Simulation summary

At the HSE06 hybrid DFT level, Mn3Al2Si3O12 garnet shows a calculated electronic band gap of 5.38 eV.

At the r2SCAN meta-GGA level, Ca1 La1 Sn2 (space group Amm2) shows a DOS at the Fermi level of 0.65 per eV per atom.

At the r2SCAN meta-GGA level, PZT 50/50 (space group R3m) shows a refractive index for light polarized perpendicular to the c axis of 2.503 and a refractive index n_c (E ∥ c) of 2.408. Measurements on PbZr0.5Ti0.5O3 (alloy, P4mm) find a refractive index of 2.54 (film, ellipsometry at 633 nm).

According to HSE06 hybrid DFT, BaO2 (space group C2/c) has a calculated smallest direct gap of 5.12 eV and a calculated E_gap with SO coupling of 4.99 eV.

According to DFT-LDA, Mg1 S3 Te3 Zn5 (space group P3m1) (+1.5% uniaxial strain along [11-20]) (remark: doubtful: the gap is so narrow that the bands may be inverted) has a hole eff. mass (directional harmonic avg.) of 0.221 m₀.

According to r2SCAN+D3(BJ), Br1 H3 Pb1 (space group Cmc21) has a calculated electronic band gap of 3.37 eV.

At the r2SCAN meta-GGA level, InAlPSb (space group R3m) shows a volume of 27.3 Å³/atom.

According to r2SCAN meta-GGA, Cu1 K4 O2 Rb1 Te1 (space group P4/mmm) (on the lattice of RbK4CuO2Se) (remark: without LO-TO splitting) has a highest optical phonon frequency at Γ of 652 cm-1.

At the r2SCAN + spin-orbit coupling level, negative charge carriers (e⁻) in zinc silicate (space group I-42m) shows a thermoelectric power (TEP) at 900 K with doping of 1e+18 per cubic centimetre of -510 μV/K, a thermoelectric power (TEP) at 900 K with doping of 1e+19 per cubic centimetre of -314 μV/K and a thermoelectric power (TEP) at 900 K with doping of 1e+20 per cubic centimetre of -137 μV/K.

At the r2SCAN meta-GGA level, Y3RhGe2 (space group Pnma) shows a K_0 of 81 GPa.

At the r2SCAN meta-GGA level, Fe1 P1 V1 (space group Pnma) shows a V 3d projected DOS at the Fermi level (states/eV per V atom) of 0.39, a Fe 3d projected DOS at the Fermi level (states/eV per Fe atom) of 0.27 and a P 3p projected DOS at the Fermi level (states/eV per P atom) of 0.017.

At the r2SCAN meta-GGA level, Al1 K1 O8 Si3 (space group P-1) shows an electron polaron coupling constant α of 2.76, a polaron binding energy E_pol (electron) of 177 meV, a polaron-renormalized electron effective mass of 0.89 m₀, a hole polaron coupling constant (Froehlich alpha) of 10.1 and an average energy of the polar longitudinal-optic modes of 62 meV.

At the CAM-B3LYP level, galena (lead sulphide) (space group Fm-3m) (on the r2SCAN+rVV10 structure) shows a calculated electronic band gap of 3.13 eV. When PbS (Fm-3m) is measured, the band gap is 0.42 eV (NaCl type, 300 K, direct).

At the OFR2 level, InGeSb (space group Cm) shows a calculated electronic band gap of 0.00 eV.

According to HSE06 + spin-orbit coupling, hole carriers in Ag2 S2 Se2 Si1 Sr1 (space group C2) has a thermoelectric power (TEP) at 600 K with doping of 1e+18 per cubic centimetre of 466 μV/K, a thermoelectric power (TEP) at 600 K with doping of 1e+19 per cubic centimetre of 272 μV/K and a thermoelectric power (TEP) at 600 K with doping of 1e+20 per cubic centimetre of 107 μV/K.

At the r2SCAN+rVV10 level, NdAlBi2 (space group P3) (remark: 4f levels left out) shows a calculated electronic band gap of 0.00 eV.

At the r2SCAN+rVV10 level, Cs6AlAs3 (space group P21/m) shows an E_hull of 0.0 meV/atom, an E_coh of 2.40 eV/atom and a density of 4.64 g cm⁻³.

According to r2SCAN+U, Cr1 O24 P6 Ti3 V2 (space group R3) has an E_f of -2.70 eV/atom.

At the r2SCAN meta-GGA level, Lu1 Zn2(001) surface (space group Imma) (top layer 2 Zn, then Lu) shows a mean in-plane tensile surface stress of 0.5 N/m.

According to DFT (PBEsol), Ac1 Cl1 S1 (space group F-43m) (+0.5% biaxial strain in the (111) plane) has a static k value of 12.3.

At the r2SCAN+U level, Bi1 Ni1 O6 Sb1 (space group P42nm) shows a relative change in magnetic moment per unit volumetric strain, (dM/M)/(dV/V) of 0.00 and a bulk modulus of 172 GPa.

At the r2SCAN+D3 level, C40 VSi2 (space group P6422) shows a net spin moment of 0.06 Bohr magnetons per atom.

At the r2SCAN meta-GGA level, Sr2Pt4Si3 (space group I-4m2) (remark: doubtful: the k-mesh, or the interpolation on it, may be too coarse) shows a R(589 nm) of 48.29 %, a real refractive index (589 nm) of 2.550 and an extinction coefficient κ (λ = 589 nm) of 2.669.

According to PET-MAD-S 1.6+D3(BJ) (machine-learned potential), an isolated sheet of Bi1 Sb3 Se4 Te2 (space group Cm) (3 layers) has a cleavage energy of 0.33 J m-2.

According to r2SCAN meta-GGA, a dilute Sb solute in Pd2Si (space group P-62m) (remark: it replaces Si; with a chemical potential of -1.28 eV for the replaced atom) has an impurity solution energy relative to its pure element of -0.56 eV.

According to r2SCAN meta-GGA, Ba2 La1 O6 Ru1 (space group C2/m) has a density of 6.47 g cm⁻³, an energy relative to the most stable decomposition products of -30 meV/atom and an E_coh of 5.79 eV/atom.

At the r2SCAN+U level, Br6 Hg1 Np1 Rb2 (space group R3) shows a net spin moment of 0.30 Bohr magnetons per atom.

At the r2SCAN meta-GGA level, Ir1 O3 Sc1 (space group R3c) shows a calculated smallest direct gap of 1.96 eV.

According to r2SCAN meta-GGA, antiperovskite Co3ZnN(111) surface has a surface formation energy of 1.83 J m-2.

According to DFT (PBEsol), Hf2 O8 Ti1 V1 (space group Pmmn) (remark: doubtful) has a DOS within ~0.4 eV of E_F of 0.292 states/eV per atom.

At the r2SCAN meta-GGA level, Nb4 O11 Sr4 (space group P4/mmm) shows a modulus of rigidity of 83 GPa and a Young's modulus of 214 GPa.

According to r2SCAN meta-GGA, Al7 B1 N8 (space group Cm) (at 600 K) has a lattice contribution to the thermal conductivity parallel to a of 20 W/mK, a κ_ph ∥ b of 19 W/mK and a c-axis lattice thermal conductivity of 19 W/mK.